Simulation summary

When manganese thiophosphate (MnPS3) (space group No. 12) is calculated with BLYP (remark: it relaxed far from the starting structure), the spin magnetic moment of Mn is 4.24 μB. Measurements on MnPS3 (C2/m) find an ordered moment of 4.43 μB (monoclinic layered, antiferromagnetic, for Mn, neutron powder diffraction).
We ran HSE on AlB2-type MnB2 (space group P6/mmm) and found that its spin magnetic moment of Mn is 3.53 μB. Experimentally, it has an ordered moment of 2.6 μB (for Mn, 77 K).
We ran BEEF-vdW on orthorhombic terbium manganite (remark: 4f moments left out) and found that its spin magnetic moment of Mn is 3.12 μB. In the lab, TbMnO3 (Pnma) shows an ordered moment of 3.95 μB (for Mn, the largest moment in an elliptical cycloid, at 12 K, by neutron diffraction, on a powder).